First-principles data

With DFT (r2SCAN), we obtain for ZnCaBa4Se2O12 (space group R-3m, No. 166) a volume of 13.2 Å3/atom.
With MACE-MPA-0 (machine-learned potential), we obtain for Al4RhPd (space group P4/nmm, No. 129) (2:2 superlattice) a volume of 17.1 Å3/atom.
Calculations on Ba2PdSi3 (space group Fmmm) with DFT (r2SCAN) yield a volume of 25.7 Å3/atom.
With DFT (r2SCAN), we obtain for Ag9Al5Si (space group R3) a volume of 17.8 Å3/atom.
Calculations on InAg2 (space group Cmcm, No. 63) with HSEsol yield a volume of 18.3 Å3/atom.
With PET-MAD-S 1.6 (machine-learned potential), we obtain for Mo5Ta (space group P4/mmm, No. 123) a volume of 16.1 Å3/atom.
Calculations on Ga12AuCa2 (space group P4/mmm, No. 123) with DFT (r2SCAN) yield a volume of 19.6 Å3/atom.
With hybrid DFT (HSE06), we obtain for SnAg5 (space group R32, No. 155) a volume of 18.6 Å3/atom.
With MACE-MPA-0 (machine-learned potential), we obtain for Al3RhCo2 (space group P4/mmm, No. 123) a volume of 12.3 Å3/atom.
Calculations on rock-salt barium monosulfide (space group Fm-3m, No. 225) with DFT (r2SCAN) yield a volume of 33.2 Å3/atom. In the lab, it shows a volume of 32.58 Å³/atom (diffraction).
Calculations on Ga12PoS11 (space group P3m1, No. 156) with HSE06+D3 yield a volume of 21.5 Å3/atom.
Calculations on Ga4Mn (space group Im-3m, No. 229) (biaxial ε∥ = -1%, (001) plane) with r²SCAN+rVV10 yield a volume of 16.9 Å3/atom.
Calculations on Hf6NO (space group R-3, No. 148) with PET-OMat-S (machine-learned potential) yield a volume of 17.4 Å3/atom.
Calculations on Pd2Co (space group Immm, No. 71) with SevenNet-0 (machine-learned potential) yield a volume of 14.2 Å3/atom.
With DFT (r2SCAN), we obtain for SrCa6Pd3O12 (space group C2) a volume of 12.8 Å3/atom.
Calculations on zinc-blende cadmium monosulfide (uniaxially strained by -2% along [110]) with DFT (r2SCAN) yield a volume of 25.3 Å3/atom. As measured, unstrained CdS (F-43m) has a volume of 24.81 Å³/atom (diffraction).
With DFT (r2SCAN), we obtain for Zn8AuCu4 (space group I4/mmm, No. 139) a volume of 13.7 Å3/atom.
With EAM (force field), we obtain for Pd2ZrMg (space group I4/mmm, No. 139) a volume of 18.3 Å3/atom.
With hybrid DFT (HSE06), we obtain for WMgSrBaO6 (space group F-43m, No. 216) (pressure: 2.5 GPa) a volume of 12.6 Å3/atom.
With DFT (r2SCAN), we obtain for MoMn2P12 (space group C2/c) a volume of 14.5 Å3/atom.
Calculations on C15H10F2N2O5 (space group Pc, No. 7) with r²SCAN+rVV10 yield a volume of 9.5 Å3/atom.
Calculations on GaScY2N4 (space group Pmmm, No. 47) with r²SCAN+SOC yield a volume of 12.8 Å3/atom.
With DFT (r2SCAN), we obtain for Au6KSb2 (space group P4/mmm, No. 123) a volume of 23.4 Å3/atom.
Calculations on AuRuLa2 (space group Amm2, No. 38) with DFT (r2SCAN) yield a volume of 25.7 Å3/atom.